LDA gives InAl3P3Sb in P3m1, #156 an energy of formation of -0.34 eV per atom.
HSE06 gives PbSn4SeTe4 in I4mm a computed band gap of 0.36 eV.
r²SCAN predicts that C18H14ClNO2 in P2_1, #4 has a r2SCAN gap without the coupling of 3.11 eV.
When CsPbBr3 (Pnma) is measured, the bulk modulus is 17.5 GPa (orthorhombic perovskite, 300 K, high-pressure synchrotron powder XRD). optB88-vdW gives orthorhombic cesium lead tribromide in Pnma, #62 (remark: it relaxed far from the starting structure) a bulk modulus of 18 GPa.